As measured, LiMgSb (antifluorite type, F-43m, 12 atoms per cell) is found to have a volume of the conventional unit cell of 290.5 Å³. As measured, CsCl (β, rock salt, Fm-3m, 8 atoms per cell, near transition point, 445 C) is found to have a volume of the conventional unit cell of 345.9 Å³. C7H11ClN2OS (C2, 92 atoms per cell, 173 K, diffraction) was studied experimentally, and its volume of the conventional unit cell equals 957.4 Å³. As measured, SrLi2In2Ge2 (R-3m, hexagonal axes, Z = 3, single crystal, 200 K, single-crystal X-ray diffraction) is found to have a volume of the conventional unit cell of 450.7 Å³. WC (cubic, Fm-3m, Z = 4, powder, X-ray diffraction) was studied experimentally, and its volume of the conventional unit cell equals 75.15 Å³. As measured, Cs2LiLuCl6 (elpasolite, Fm-3m, 40 atoms per cell) is found to have a volume of the conventional unit cell of 1128 Å³. As measured, GdCu2 (orthorhombic, distorted AlB2-type, Imma, 12 atoms per cell, diffraction) is found to have a volume of the conventional unit cell of 217.2 Å³. H8C3NCl (P212121, 104 atoms per cell, 150 K, diffraction) was studied experimentally, and its volume of the conventional unit cell equals 927 Å³. As measured, LiC5O4NH8 (P212121, Z = 4, 299 K, diffraction) is found to have a volume of the conventional unit cell of 671.3 Å³. As measured, Ba2GaGeN (P21/m, Z = 2, diffraction) is found to have a volume of the conventional unit cell of 269 Å³. As measured, ThB4 (UB4 type, P4/mbm, 20 atoms per cell, X-ray diffraction) is found to have a volume of the conventional unit cell of 216.2 Å³. CeAl4 (D1_3, I4/mmm, 10 atoms per cell) was studied experimentally, and its volume of the conventional unit cell equals 192.9 Å³. ZnS (6H, P63mc, Z = 6) was studied experimentally, and its volume of the conventional unit cell equals 236.6 Å³. As measured, HfPd2Al (Fm-3m, 16 atoms per cell, polycrystal, powder XRD) is found to have a volume of the conventional unit cell of 259.2 Å³. RbZnF3 (P63/mmc, 30 atoms per cell, diffraction) was studied experimentally, and its volume of the conventional unit cell equals 435.1 Å³. Na2PtO3 (Fddd, Z = 16, diffraction) was studied experimentally, and its volume of the conventional unit cell equals 1072 Å³. As measured, Yb2Pb (Pnma, Z = 4, diffraction) is found to have a volume of the conventional unit cell of 373.1 Å³. As measured, Zr2AgPdF11 (C2/m, Z = 2, diffraction) is found to have a volume of the conventional unit cell of 459.4 Å³. As measured, HfC (Fm-3m, 8 atoms per cell) is found to have a volume of the conventional unit cell of 99.9 Å³. As measured, C5H10O3N2 (P212121, Z = 4, 50 K, diffraction) is found to have a volume of the conventional unit cell of 688.6 Å³. As measured, Cs3GdP2O8 (P21, 56 atoms per cell, 296 K, diffraction) is found to have a volume of the conventional unit cell of 1081 Å³. SrYSi4N7 (hexagonal BaYbSi4N7 type, P63mc, 26 atoms per cell, powder XRD) was studied experimentally, and its volume of the conventional unit cell equals 306.8 Å³. InAs (zincblende, F-43m, Z = 4, ambient conditions) was studied experimentally, and its volume of the conventional unit cell equals 222.4 Å³. As measured, Y5Sb3 (P63/mcm, 16 atoms per cell, powder X-ray diffraction) is found to have a volume of the conventional unit cell of 432.9 Å³. AgInSe2 (chalcopyrite, I-42d, Z = 4, 301 K, X-ray powder diffraction) was studied experimentally, and its volume of the conventional unit cell equals 435.1 Å³. As measured, VH14C4N2O2F4 (P-1, 54 atoms per cell, 125 K, diffraction) is found to have a volume of the conventional unit cell of 432.1 Å³. As measured, GdCo2 (cubic, Fd-3m, Z = 8) is found to have a volume of the conventional unit cell of 389 Å³. As measured, PrN (Fm-3m, Z = 4, diffraction) is found to have a volume of the conventional unit cell of 136.6 Å³. CdRe2H8C2S2N4O8 (P-1, 54 atoms per cell, 292 K, diffraction) was studied experimentally, and its volume of the conventional unit cell equals 688.9 Å³. ZnO (rocksalt, Fm-3m, Z = 4, powder, 298 K, quenched to 1 bar, X-ray diffraction) was studied experimentally, and its volume of the conventional unit cell equals 78.13 Å³. As measured, NiSnRh2 (Fm-3m, 16 atoms per cell, diffraction) is found to have a volume of the conventional unit cell of 231 Å³. As measured, LiPd2Sn (Heusler L21, Fm-3m, Z = 4, 300 K, powder XRD) is found to have a volume of the conventional unit cell of 245.8 Å³.